Benchmark for α-Ti

### Plasma energy
| source | value | notes |
|---|---|---|
| MS-B86bl | 3.852 eV | calculated |
| DFT (r2SCAN) | 3.907 eV | calculated |
| vdW-DF-cx | 3.938 eV | calculated |
| optB88-vdW | 3.889 eV | calculated |
| revPBE | 3.942 eV | calculated |
| DFT-PBEsol | 3.944 eV | calculated |
| AM05 | 3.922 eV | calculated |
| DFT-PBE | 3.813 eV | calculated |
| WC | 3.94 eV | calculated |
| TPSS | 3.94 eV | calculated |
| PW91 | 3.824 eV | calculated |
| RPBE | 3.704 eV | calculated |
| MS1 | 3.916 eV | calculated |
| DFT (LDA) | 3.948 eV | calculated |
| lab | 2.52 eV | Drude fit by eye to infrared optical constants |

### C66
| source | value | notes |
|---|---|---|
| r2SCAN+D3 | 52.5 GPa | calculated |
| revPBE | 47.4 GPa | calculated |
| HSEsol | 71.7 GPa | calculated |
| DFT-PBEsol | 47.8 GPa | calculated |
| B3LYP | 73.6 GPa | calculated |
| RPBE | 47.4 GPa | calculated |
| DFT-PBE | 47.7 GPa | calculated |
| DFT (r2SCAN) | 51.4 GPa | calculated |
| BEEF-vdW | 48.4 GPa | calculated |
| PBE0 | 82.7 GPa | calculated |
| LAK | 52.1 GPa | calculated |
| r2SCAN+D4 | 51.7 GPa | calculated |
| DFT (LDA) | 47.3 GPa | calculated |
| hybrid DFT (HSE06) | 70.5 GPa | calculated |
| lab | 35 GPa | hcp |
| lab | 35.2 GPa | single crystal |

### Transverse speed of sound
| source | value | notes |
|---|---|---|
| AM05 | 2.984 km/s | calculated |
| DFT (r2SCAN) | 3.392 km/s | calculated |
| MEAM (force field) | 3.176 km/s | calculated |
| rev-vdW-DF2 | 2.917 km/s | calculated |
| DFT-PBEsol | 3.072 km/s | calculated |
| vdW-DF-cx | 3.17 km/s | calculated |
| BEEF-vdW | 3.23 km/s | calculated |
| DFT (LDA) | 2.98 km/s | calculated |
| CHGNet 0.3.0 (machine-learned potential) | 1.417 km/s | calculated |
| revPBE | 3.27 km/s | calculated |
| vdW-DF2 | 3.12 km/s | calculated |
| DFT-PBE | 3.14 km/s | calculated |
| optB86b-vdW | 3.17 km/s | calculated |
| SCAN | 3.41 km/s | calculated |
| lab | 3.125 km/s | polycrystal, 295 K |
| lab | 3.1 km/s | iodide titanium crystal bar |

### Poisson's ratio
| source | value | notes |
|---|---|---|
| DFT (LDA) | 0.345 | calculated |
| BEEF-vdW | 0.316 | calculated |
| OFR2 | 0.3 | calculated |
| DFT (r2SCAN) | 0.305 | calculated |
| LAK | 0.283 | calculated |
| GFN1-xTB (tight binding) | 0.337 | calculated |
| HSE06+D3 | 0.264 | calculated |
| DFT-PBE | 0.324 | calculated |
| PBE0 | 0.232 | calculated |
| hybrid DFT (HSE06) | 0.259 | calculated |
| PET-OMAD-S (machine-learned potential) | 0.309 | calculated |
| PET-OMat-S (machine-learned potential) | 0.265 | calculated |
| r2SCANh | 0.272 | calculated |
| DFT-PBEsol | 0.332 | calculated |
| lab | 0.32 | polycrystal, 295 K |
| lab | 0.308 | 298 K, ultrasonic sound velocities |
| lab | 0.31 | polycrystal, 298 K |

### Debye temperature
| source | value | notes |
|---|---|---|
| MEAM (force field) | 406.9 K | calculated |
| vdW-DF2 | 397 K | calculated |
| DFT-PBE | 404.7 K | calculated |
| LAK | 464 K | calculated |
| PBE0 | 547 K | calculated |
| CHGNet 0.3.0 (machine-learned potential) | 185.3 K | calculated |
| PET-OMAD-S (machine-learned potential) | 412.5 K | calculated |
| hybrid DFT (HSE06) | 510 K | calculated |
| GFN1-xTB (tight binding) | 454.9 K | calculated |
| DFT (LDA) | 394 K | calculated |
| r2SCAN0 | 554 K | calculated |
| HSEsol | 509 K | calculated |
| DFT-PBEsol | 401.8 K | calculated |
| DFT (r2SCAN) | 435.7 K | calculated |
| lab | 420 K | low-temperature value |
| lab | 415 K | α, A3 |
| lab | 425 K | calorimetric, low-temperature specific heat |
| lab | 430 K | approximate |

### C44
| source | value | notes |
|---|---|---|
| hybrid DFT (HSE06) | 74 GPa | calculated |
| EAM (force field) | 36.61 GPa | calculated |
| OFR2 | 52.9 GPa | calculated |
| GFN1-xTB (tight binding) | 46.85 GPa | calculated |
| DFT-PBEsol | 41.76 GPa | calculated |
| PBE0 | 83.5 GPa | calculated |
| rVV10 | 43.2 GPa | calculated |
| DFT (r2SCAN) | 51.97 GPa | calculated |
| MEAM (force field) | 42.18 GPa | calculated |
| optB86b-vdW | 42.1 GPa | calculated |
| revPBE | 45.1 GPa | calculated |
| DFT (LDA) | 33.39 GPa | calculated |
| DFT-PBE | 43.24 GPa | calculated |
| HSEsol | 73.9 GPa | calculated |
| lab | 46.7 GPa | hcp, single crystal, 298 K |
| lab | 46.5 GPa | experimental value quoted from Landolt-Börnstein |

### Longitudinal speed of sound
| source | value | notes |
|---|---|---|
| revPBE | 6.18 km/s | calculated |
| PET-OMAD-S (machine-learned potential) | 6.02 km/s | calculated |
| MEAM (force field) | 6.148 km/s | calculated |
| SCAN | 6.41 km/s | calculated |
| vdW-DF2 | 6.08 km/s | calculated |
| DFT (r2SCAN) | 6.394 km/s | calculated |
| spline MEAM (force field) | 6.224 km/s | calculated |
| revPBE+D3 | 6.26 km/s | calculated |
| rVV10 | 6.25 km/s | calculated |
| vdW-DF-cx | 6.2 km/s | calculated |
| DFT-PBEsol | 6.123 km/s | calculated |
| DFT (LDA) | 6.13 km/s | calculated |
| DFT-PBE | 6.128 km/s | calculated |
| rev-vdW-DF2 | 6.053 km/s | calculated |
| lab | 6100 m/s, or 6.1 km/s | 298 K |

### Entropy at 300 K
| source | value | notes |
|---|---|---|
| DFT-PBEsol | 31.73 J/(K mol Ti) | calculated |
| DFT (r2SCAN) | 30.62 J/(K mol Ti) | calculated |
| PET-OMAD-S (machine-learned potential) | 30.18 J/(K mol Ti) | calculated |
| lab | 31 J/(mol K) | standard entropy, hexagonal |

### Resistivity at 300 K
| source | value | notes |
|---|---|---|
| DFT (r2SCAN) | 47 μΩ cm | calculated |
| DFT-PBEsol | 51.22 μΩ cm | calculated |
| lab | 42 μΩ cm | α, hcp, 293 K |
| lab | 40 μΩ cm | bulk value |

### C13
| source | value | notes |
|---|---|---|
| DFT-PBEsol | 82.42 GPa | calculated |
| MS2 | 77.2 GPa | calculated |
| MEAM (force field) | 74.96 GPa | calculated |
| DFT (r2SCAN) | 76.4 GPa | calculated |
| PBE0 | 69.5 GPa | calculated |
| r2SCAN+D3 | 79.1 GPa | calculated |
| PBE+D3 | 82.3 GPa | calculated |
| HSE06+D3 | 84.2 GPa | calculated |
| SCAN | 78.6 GPa | calculated |
| DFT-PBE | 76.12 GPa | calculated |
| DFT (LDA) | 92.8 GPa | calculated |
| optB86b-vdW | 81.5 GPa | calculated |
| hybrid DFT (HSE06) | 75.1 GPa | calculated |
| BEEF-vdW | 77.3 GPa | calculated |
| lab | 69 GPa | α, hexagonal close-packed, single crystal, 298 K, adiabatic |